Simulation summary

Hf2ON2 (space group C2/c, #15) by HSE06 -> computed band gap 3.24 eV
Ba2CaFeV2F14 (space group C2/c, #15) by r²SCAN+U -> computed band gap 1.41 eV
CdHg2ZnS4 (space group Amm2, #38) by HISS -> computed band gap 1.79 eV
ZnS (space group P3m1, #156), -1.5% biaxial strain in the (10-10) plane, other dimensions held by DD-r²SCANH -> computed band gap 4.04 eV [experimental value: unstrained ZnS (F-43m): band gap = 3.7 eV (295 K, optical transmission)]
Cs2AuBi (space group Cmcm), +3% biaxial strain in the (001) plane by HSE06 -> computed band gap 1.26 eV
Sc4As2Se3 (space group C2/m, #12), +3% uniaxial strain along [010] by AM05 -> computed band gap 0.24 eV
CrVO3 (space group R3c) by HSE06 -> computed band gap 3.03 eV
rutile NbO2 (space group P42/mnm) by EV93 -> computed band gap 0.00 eV [experimental value: NbO2 (I41/a): band gap = 0.88 eV]